With r2SCAN, we obtain for BaSr<sub>2</sub>Mg<sub>3</sub> (P4/mmm, #123) an energy above hull of 41 meV/atom, a cohesive energy of 1.84 eV/atom, a states at Fermi level of 0.82 per eV per atom, an unenhanced Sommerfeld coefficient of 11.58 mJ/(mol K²) and a density of 2.77 g/cm³.

With r2SCAN, we obtain for Ca<sub>2</sub>ScAu<sub>2</sub> (P4/mbm, #127) an energy above hull of 86 meV/atom, a cohesive energy of 3.68 eV/atom, a states at Fermi level of 0.69 per eV per atom, an unenhanced Sommerfeld coefficient of 8.15 mJ/(mol K²), a density of 6.93 g/cm³ and a formation energy with spin-orbit coupling of -0.692 eV/atom.

With PBEsol+DMFT, we obtain for Zr3RuPt2 (P4/mmm) an electronic heat capacity coefficient γ of 11.610 mJ/(mol K²).

Calculations on YMg6Al (Amm2) with r2SCAN yield an energy above hull of 107 meV/atom, a cohesive energy of 2.28 eV/atom, a states at Fermi level of 0.53 per eV per atom, an unenhanced Sommerfeld coefficient of 10.00 mJ/(mol K²) and a density of 2.36 g/cm³.

As measured, Pt3In (Cu3Au type, Pm-3m) has a Sommerfeld coefficient of 8.28 mJ/(mol K²). As measured, Pt3In (yixunite, Pm-3m) has a density of 18.33 g/cm³ (given as specific gravity). With r2SCAN, we obtain for Pt3In (I4/mmm) an energy above hull of 33 meV/atom, a cohesive energy of 5.26 eV/atom, a states at Fermi level of 0.67 per eV per atom, an unenhanced Sommerfeld coefficient of 6.32 mJ/(mol K²), a density of 17.88 g/cm³ and a formation energy with spin-orbit coupling of -0.369 eV/atom.

Calculations on ZrCu<sub>2</sub>In (Fm-3m, #225) (at a pressure of 4 GPa) with PET-OMAD-S (machine-learned potential) yield a lowest optical phonon at the zone centre (negative if imaginary) of 140.8 cm⁻¹, a mean linear thermal expansion coefficient at 300 K of 12.56 10⁻⁶/K, a mean Grüneisen parameter at 300 K of 2.035, a heat capacity at constant pressure at 300 K of 97.64 J/(mol K) and an entropy at 298.15 K of 144.64 J/(mol K).

Calculations on SrZn11Ga (C2/m) with r2SCAN yield an energy above hull of 93 meV/atom, a cohesive energy of 1.73 eV/atom, a states at Fermi level of 0.20 per eV per atom, an unenhanced Sommerfeld coefficient of 6.2 mJ/(mol K²) and a density of 6.99 g/cm³.

Calculations on V2Fe2Co (Cmcm) with r2SCAN yield an energy above hull of 103 meV/atom, a cohesive energy of 4.74 eV/atom, a states at Fermi level of 0.90 per eV per atom, an unenhanced Sommerfeld coefficient of 10.60 mJ/(mol K²) and a density of 7.50 g/cm³.

Experimentally, ZnSiP2 (I-42d) has a standard entropy of 83.6 J/(mol K) (298 K, integrated from measured Cp, low-temperature calorimetry). Calculations on chalcopyrite ZnSiP2 (I-42d) with r2SCAN yield a vibrational entropy (50 K) of 6.0 J/(mol K), a vibrational entropy (100 K) of 23.6 J/(mol K), a vibrational entropy (200 K) of 60.4 J/(mol K), a vibrational entropy (298 K) of 91.2 J/(mol K), a vibrational entropy (600 K) of 154.4 J/(mol K) and a vibrational entropy (1000 K) of 203.6 J/(mol K).

Calculations on Ni<sub>5</sub>GeS<sub>2</sub> (I4/mmm, #139) with PBEsol+DMFT yield an electronic heat capacity coefficient γ of 15.656 mJ/(mol K²).

With r2SCAN, we obtain for BaNiN (Pnma, #62) an energy above hull of 0.0 meV/atom, a cohesive energy of 4.42 eV/atom, a states at Fermi level of 0.12 per eV per atom, an unenhanced Sommerfeld coefficient of 0.81 mJ/(mol K²) and a density of 5.86 g/cm³.

With PBEsol+DMFT, we obtain for V<sub>2</sub>TiZr<sub>2</sub>N<sub>5</sub> (R3m, #160) an electronic heat capacity coefficient γ of 41.57 mJ/(mol K²).

Calculations on Ca2FeMo3O12 (I41/a) (element: Fe) with a learned potential, harmonic, at constant volume, on a structure that the potential relaxed and DFT didn't yield a harmonic heat capacity at 298 K by a learned potential of 337 J/(mol K).

Calculations on BaGaTeO<sub>6</sub> (P-31c, #163) with r2SCAN yield an energy above hull of 118 meV/atom, a cohesive energy of 4.45 eV/atom, a states at Fermi level of 0.69 per eV per atom, an unenhanced Sommerfeld coefficient of 14.76 mJ/(mol K²), a density of 5.29 g/cm³ and a formation energy with spin-orbit coupling of -1.755 eV/atom.

With r2SCAN, we obtain for Ru2CrGe (Fm-3m) a vibrational entropy (50 K) of 4.4 J/(mol K), a vibrational entropy (100 K) of 25.6 J/(mol K), a vibrational entropy (200 K) of 72.8 J/(mol K), a vibrational entropy (298 K) of 107.6 J/(mol K), a vibrational entropy (600 K) of 174.0 J/(mol K) and a vibrational entropy (1000 K) of 224.4 J/(mol K).

Experiment gives KMn8O16 (cryptomelane, C2/m) a density of 4.3 g/cm³. Calculations on KMn<sub>8</sub>O<sub>16</sub> (P-1, #2) with r2SCAN+U yield an energy above hull of 0.0 meV/atom, a states at Fermi level of 0.19 per eV per atom, an unenhanced Sommerfeld coefficient of 11.5 mJ/(mol K²) and a density of 4.42 g/cm³.

With r2SCAN, we obtain for Y<sub>3</sub>MgCu<sub>2</sub>AgIn<sub>2</sub> (Amm2, #38) an energy above hull of 37 meV/atom, a cohesive energy of 3.69 eV/atom, a states at Fermi level of 0.66 per eV per atom, an unenhanced Sommerfeld coefficient of 14.04 mJ/(mol K²) and a density of 6.37 g/cm³.

Calculations on K6MgBr8 (Fm-3m) with r2SCAN+rVV10 yield an isochoric heat capacity (50 K) of 195 J/(mol K), an isochoric heat capacity (100 K) of 306 J/(mol K), an isochoric heat capacity (200 K) of 354 J/(mol K), an isochoric heat capacity (298 K) of 364 J/(mol K), an isochoric heat capacity (600 K) of 372 J/(mol K) and an isochoric heat capacity (1000 K) of 374 J/(mol K).

With PET-OMAD-S (machine-learned potential), we obtain for BTaO4 (I41/amd) an entropy at 298.15 K of 71.76 J/(mol K).

Calculations on MoAu<sub>5</sub> (P-62m, #189) ((0001)-plane biaxial strain: +2%) with PBEsol+DMFT yield an electronic heat capacity coefficient γ of 20.130 mJ/(mol K²).

Calculations on Ti<sub>8</sub>Mo<sub>2</sub>Mn (C2/m, #12) with r2SCAN yield an energy above hull of 26 meV/atom, a cohesive energy of 4.77 eV/atom, a states at Fermi level of 1.05 per eV per atom, an unenhanced Sommerfeld coefficient of 27.1 mJ/(mol K²) and a density of 5.75 g/cm³.

Calculations on Nb<sub>2</sub>V<sub>4</sub>C<sub>3</sub>S<sub>3</sub> (C2/c, #15) with r2SCAN yield an energy above hull of 114 meV/atom, a cohesive energy of 6.14 eV/atom, a states at Fermi level of 0.46 per eV per atom, an unenhanced Sommerfeld coefficient of 13.0 mJ/(mol K²) and a density of 5.88 g/cm³.

In the lab, Mo2NiB2 (Immm) shows a density of 8.4 g/cm³. Calculations on Mo<sub>2</sub>NiB<sub>2</sub> (Immm, #71) with r2SCAN yield an energy above hull of 0.0 meV/atom, a cohesive energy of 6.16 eV/atom, a states at Fermi level of 0.35 per eV per atom, an unenhanced Sommerfeld coefficient of 4.15 mJ/(mol K²) and a density of 8.85 g/cm³.

Calculations on NbNiCuIn (F-43m, #216) with r2SCAN yield an energy above hull of 92 meV/atom, a cohesive energy of 4.43 eV/atom, a states at Fermi level of 0.54 per eV per atom, an unenhanced Sommerfeld coefficient of 5.12 mJ/(mol K²) and a density of 9.22 g/cm³.

With r2SCAN, we obtain for CaLaPd4Ga2 (P-6m2) an energy above hull of 46 meV/atom, a cohesive energy of 4.32 eV/atom, a states at Fermi level of 0.47 per eV per atom, an unenhanced Sommerfeld coefficient of 8.88 mJ/(mol K²) and a density of 7.74 g/cm³.

As measured, InTe (I4/mcm) has a heat capacity of 50.68 J/(mol K) (298.15 K, adiabatic calorimetry) and a standard entropy of 105.7 J/(mol K) (298 K). With PBEsol, we obtain for InTe (Fm-3m, #225) a mean linear thermal expansion coefficient at 300 K of 19.93 10⁻⁶/K, a mean Grüneisen parameter at 300 K of 2.053, a heat capacity at constant pressure at 300 K of 51.62 J/(mol K) and an entropy at 298.15 K of 99.88 J/(mol K).

With r2SCAN, harmonic, we obtain for MgO<sub>2</sub> (I4/mcm, #140) a ratio of the lowest phonon gap's upper edge to its lower (1 if there is no gap) by r2SCAN of 1.55, a zero-point energy by r2SCAN of 77.5 meV per atom, a vibrational entropy at 298 K by r2SCAN of 44.1 J/(mol K) and a harmonic heat capacity per volume at 298 K by r2SCAN of 3.46 MJ/(m³·K).

Calculations on SrNi(SeO4)2 (R-3) with r2SCAN+U yield an isochoric heat capacity (50 K) of 48 J/(mol K), an isochoric heat capacity (100 K) of 108 J/(mol K), an isochoric heat capacity (200 K) of 180 J/(mol K), an isochoric heat capacity (298 K) of 221 J/(mol K), an isochoric heat capacity (600 K) of 271 J/(mol K) and an isochoric heat capacity (1000 K) of 288 J/(mol K).

Calculations on LaNiAuSi<sub>2</sub> (I-4m2, #119) with r2SCAN yield an energy above hull of 63 meV/atom, a cohesive energy of 4.97 eV/atom, a states at Fermi level of 0.43 per eV per atom, an unenhanced Sommerfeld coefficient of 5.05 mJ/(mol K²), a density of 8.36 g/cm³ and a formation energy with spin-orbit coupling of -0.716 eV/atom.

Calculations on BiSb<sub>4</sub>S<sub>8</sub> (F-43m, #216) with r2SCAN+rVV10 yield an energy above hull of 155 meV/atom, a cohesive energy of 3.13 eV/atom, a states at Fermi level of 0.72 per eV per atom, an unenhanced Sommerfeld coefficient of 22.2 mJ/(mol K²), a density of 4.35 g/cm³ and a formation energy with spin-orbit coupling of -0.147 eV/atom.

With PET-OMat, harmonic, at constant volume, on a structure that the potential relaxed and DFT didn't, we obtain for CrRuTe<sub>3</sub> (Pmn2<sub>1</sub>, #31) a harmonic heat capacity at 298 K by a learned potential of 119.5 J/(mol K).

Calculations on Nb<sub>3</sub>WS<sub>8</sub> (R-3m, #166) with PBEsol+DMFT yield an electronic heat capacity coefficient γ of 22.62 mJ/(mol K²).